First-principles data

[DD-RSH-CAM] MgB12C2 (Imma), C vacancy: (2+/+) thermodynamic transition level above the valence band edge = 0.36 eV, (2+/+) thermodynamic transition level below the conduction band edge = 2.70 eV, (+/0) thermodynamic transition level above the valence band edge = 0.81 eV, (+/0) thermodynamic transition level below the conduction band edge = 2.25 eV, (0/−) thermodynamic transition level above the valence band edge = 1.66 eV, (0/−) thermodynamic transition level below the conduction band edge = 1.41 eV
[DFT-r2SCAN] alpha-quartz GeO2 (P3121), Hf on Ge's site next to P on Ge's site (remark: the host may rearrange around Hf_Ge–P_Ge(-1)): (+/−) thermodynamic transition level above the valence band edge = 4.14 eV
[DFT (LDA)] triclinic PdO2F2 (No. 2), under biaxial strain of +1.6% in the (100) plane: electron effective mass m* = 1.89 m0
[DFT-r2SCAN] ScTaP (Pnma): real part of the dielectric function at 633 nm = 4.0, imaginary permittivity ε″ at 633 nm = 23
[r2SCAN+rVV10] triclinic CuSe6F2 (No. 2): electron effective mass me* at 9° to [01−1] = 0.99 m0, electron effective mass me* at 10° to [1−1−1] = 3.5 m0, electron effective mass at 21° from the normal to the bc plane = 6.0 m0
[PET-OMat-S (machine-learned potential)] rhombohedral NaGeP (No. 160): formation energy = -0.3 eV atom⁻¹
[DFT-r2SCAN] orthorhombic Ba2Pt5Au5 (No. 47): DOS at the Fermi level = 0.42 per eV per atom
[DFT-HSE06] α-BeSO4: formation energy = -1.9 eV atom⁻¹; vs experiment: formation enthalpy -1197 kJ/mol (298 K)
[HISS] orthorhombic CdMnTe2 (No. 25) (remark: not the ground state): computed band gap = 2.0 eV; vs experiment: CdMnTe2 (alloy, F-43m): band gap 2.1 eV (293 K, optical absorption edge)
[DFT-r2SCAN] hexagonal Ti6MnGa2 (No. 189): first-neighbor distance r(Ti–Mn) = 2.47 angstrom, first-neighbor distance r(Ti–Ga) = 2.75 angstrom
[r2SCAN + SOC] orthorhombic BaLaCuTe2Se (No. 63) (remark: The undoped crystal's own electrons and holes change the coefficient by 10 μV/K or more up to 10¹⁸ per cm³ at 900 K, and the second set's often at heavier doping and lower temperature too. Those values hang on the gap, and on giving electrons and holes the same relaxation time. r2SCAN usually makes a gap too narrow. HSE06 gives these bands a gap of 1.22 eV): ni at 600 K = 6e+15 cm^-3, ni at 900 K = 2.5e+17 cm^-3
[DFT-r2SCAN] Cu10Hg3Zn2Sn5S20 (C2): density of states effective mass for electrons = 0.054 m0, conduction band effective density of states Nc at 300 K = 3.2e+17 cm^-3, energy separation to the next conduction band = 0.66 eV, effective mass of holes = 1.2 m0, valence-band density-of-states effective mass = 2.2 m0, VB effective density of states at 300 K = 8.5e+19 cm^-3